| compound | symmetry | system | experiment | theory | remark | result |
|---|---|---|---|---|---|---|
| Ni (001)/PdCoO₂ (011̄1) | - | - | - | r2SCAN+rVV10 | - | reversible work per unit area to separate the interface into two free surfaces 2.95 J/m2; work of adhesion (capped at twice the metal surface energy) 2.95 J/m2; angle of contact 89 deg; interface spacing 1.26 Å |
| In₂SeS | R3m | - | - | r2SCAN+rVV10 shifted to the HSE06 gap | - | static index of refraction (electronic only) 3.48; high-frequency dielectric constant 12.1; n at 589 nm 4.69; birefringence in the long-wavelength limit 0.418; birefringence at 589 nm 0.940; threshold energy for direct absorption of 1 per micrometer 1.28 eV |
| Cd₂Mn₅Si | I4/mmm | - | - | DFT (r2SCAN) | - | D_calc 7.04 g/cc; E_compound − E_competing phases 89 meV per atom; crystal binding energy relative to isolated atoms 2.92 eV per atom; total density of states (TDOS) at EF 0.50 per eV per atom |
| Au₇Sr₂Ge | P4̄m2 | - | - | DFT (r2SCAN) | - | EFG Vzz (Sr) 4.37 ×10²¹ V/m²; EFG asymmetry parameter η at the Sr site 0.15; magnitude of the Sr quadrupole coupling constant 32.2 MHz; position of the highest-frequency peak in the strontium NQR spectrum 5.36 MHz; EFG Vzz (Ge) -9.61 ×10²¹ V/m²; EFG asymmetry parameter η at the Ge site 0.00 |
| CuPd₄Ba₂Sb₃ | P4̄m2 | - | - | DFT (r2SCAN) | - | imaginary part of the dielectric constant due to interband transitions at 0.5 eV 48; imaginary part of the dielectric constant due to interband transitions at 0.75 eV 28; imaginary part of the dielectric constant due to interband transitions at 1 eV 17; imaginary part of the dielectric constant due to interband transitions at 1.25 eV 14; imaginary part of the dielectric constant due to interband transitions at 1.5 eV 14; imaginary part of the dielectric constant due to interband transitions at 2 eV 11 |
| VNa₂F₅ | C2/c | - | - | r2SCAN+U | - | AFM–PM transition temperature TN 0.70 K; mean-field critical temperature 2.5 K; paramagnetic Curie temperature θp -2.1 K |
| ScLaO₃ | P6₃/mmc | - | ScLaO3 (Pnma): band gap 6.0 eV (onset of optical conductivity) | hybrid DFT (HSE06) | - | calculated direct band gap 5.01 eV; calculated Eg (with SOC) 4.90 eV |
| AlCo₂Zr | Fm3̄m | using the ZrCo₂Ga cell parameters | - | PBEsol+DMFT | - | max. long-lived d moment (PM state) 0.384 μ_B; maximum short-time (τ = 0) d-shell moment 1.427 μ_B; effective mass enhancement 1.715 |
| MgSnSb2 | I-42d | - | - | hybrid DFT (HSE06) | - | formation energy from the elements -0.21 eV per atom |
| Sr5CaO6 | C2/m | - | - | GW (G0W0 from r2SCAN) | - | calculated direct band gap 5.80 eV; Z(VBM) 0.76; QP weight at the CBM 0.85; calculated Eg (with SOC) 5.68 eV; calculated SOC-corrected minimum direct gap 5.77 eV |
| Sn₂Al₂S₅ | Pna2₁ | - | - | DFT (r2SCAN) | - | Kurtz–Perry effective second-harmonic generation coefficient dKP 13.6 pm/V; d_max for E(2ω) ∥ E(ω) 22.9 pm/V; Miller's delta 0.069 pm/V |
| NdCl₃O₁₂ | P6₃/m | - | - | DFT (r2SCAN) | - | εs 6.3 |
| FeMnY₂O₆ | P2₁/c | - | - | DFT (r2SCAN) | - | D_calc 5.69 g/cc; E_compound − E_competing phases 6 meV per atom |
| K3BP2 | C2/c | at 300 K | - | r2SCAN+rVV10 | - | phonon thermal conductivity in the a direction inside one 100 nm grain 1.0 W m⁻¹ K⁻¹; b-axis κph within one 100 nm crystallite 0.76 W m⁻¹ K⁻¹; intragrain lattice thermal conductivity along c for a grain size of 100 nm 1.1 W m⁻¹ K⁻¹ |
| V2CoRh | P4/mmm | - | - | DFT (r2SCAN) | - | normalized volume derivative of the magnetic moment, (V/M)(dM/dV) 3.29; bulk modulus 220 GPa |
| YInAl2N4 | C2/m | - | - | DFT-PBEsol | - | lowest ω_opt(Γ) (< 0 if imaginary) 144.0 cm^-1; orientationally averaged electronic relative permittivity εr,∞ 7.770; mean long-wavelength refractive index 2.788 |
| CdPb₂I₆ | P3̄1m | - | - | rev-vdW-DF2 | - | bulk modulus B0 13 GPa |
| Au₂Rb₆Se | R3̄m | - | - | r2SCAN+rVV10 | - | D_calc 4.01 g/cc; E_compound − E_competing phases 136 meV per atom; crystal binding energy relative to isolated atoms 2.11 eV per atom; total density of states (TDOS) at EF 0.49 per eV per atom |
| AlAuNiNb | P4mm | - | - | DFT (r2SCAN) | - | 11 component of the elastic stiffness tensor in Voigt notation 215 GPa; 12 component of the elastic stiffness tensor in Voigt notation 161 GPa; 13 component of the elastic stiffness tensor in Voigt notation 156 GPa; 33 component of the elastic stiffness tensor in Voigt notation 230 GPa; 44 component of the elastic stiffness tensor in Voigt notation 101 GPa; 66 component of the elastic stiffness tensor in Voigt notation 69.5 GPa |
| Ga₂Pd₄Ca | P4₂/mnm | - | - | DFT (r2SCAN) | - | EFG Vzz (Ca) 1.19 ×10²¹ V/m²; EFG asymmetry parameter η at the Ca site 0.35; magnitude of the Ca quadrupole coupling constant 1.18 MHz; position of the highest-frequency peak in the calcium NQR spectrum 0.249 MHz; EFG Vzz (Pd) -5.15 ×10²¹ V/m²; EFG asymmetry parameter η at the Pd site 0.35 |
| Zn₄Cu₄La₃ | Immm | - | - | DFT (r2SCAN) | - | modulus of rigidity 12.3 GPa; Young modulus 34.8 GPa; Poisson's ratio ν 0.42; D_calc 6.97 g/cc; bulk modulus 70.1 GPa; universal anisotropy index A^U 2.9 |
| Zr₂N | P3̄m1 | - | - | DFT (LDA) | doubtful: it includes the strain energy of another functional's geometry | formation energy from the elements -1.49 eV per atom |
| WCo₂Sr₃O₉ | C2/m | - | - | r2SCAN+U | - | electron density-of-states effective mass 1.5 m₀; Nc at 300 K 4.6e+19 cm^-3; splitting between the lowest CB and the next like-spin CB 0.14 eV; energy separation to the opposite-spin conduction band minimum 0.42 eV; hole effective mass 1.2 m₀; mdh* 2.5 m₀ |
| cubic Sc₂O₃ | - | Zr-for-Sc substitution paired with a vacant Sc site | - | hybrid DFT (HSE06) | the host may rearrange around Zr_Sc–v_Sc(+2); the host may rearrange around v_Sc(+2); a lower state of v_Sc(+2) may be missing | binding energy of the complex for Fermi level at the host's own trapped hole's level (energy cost of separating the pair) -0.33 eV |